First-principles data

evGW@r2SCAN predicts that Ba2ZrGeO6 (space group P4/mmm, tetragonal) (on the lattice of Ba2ZrSnO6) has a theoretical band gap of 3.12 eV.

HSE12s predicts that the (100) surface of Pd4Au3Sn (space group I4/mmm) (6.3 Å film) has a theoretical band gap of 0.00 eV.

HSE06 gives LiZnN (space group Pnma, orthorhombic) a theoretical band gap of 1.95 eV. As measured, LiZnN (F-43m) has a band gap of 1.91 eV (at an unstated temperature).

HSE06 gives Ta7S12 (space group C2/m, monoclinic) a theoretical band gap of 0.00 eV.